Calculated properties

Zr3RuO (Cmcm); r2SCAN; volume 17 Å³ per atom
LaW₂SiGeC (P4mm); r2SCAN; volume 17 Å³ per atom
SiTe (Fm-3m); r2SCAN+rVV10; volume 24 Å³ per atom
Fe2TiSi (Fm-3m); r2SCAN; volume 11 Å³ per atom
Ca₂Ag (I4/mmm); r2SCAN; volume 31 Å³ per atom
YAu2Ga2 (I4/mmm); PET-MAD-S 1.6 (machine-learned potential); volume 20 Å³ per atom
Cr8Ir (I4/mmm), -3% uniaxial strain along [001]; PET-OMat-S (machine-learned potential); volume 12 Å³ per atom
Ta₂Ni₃S₈ (Pbam); r2SCAN; volume 19 Å³ per atom; vs measured: volume 18.10 Å³/atom (diffraction)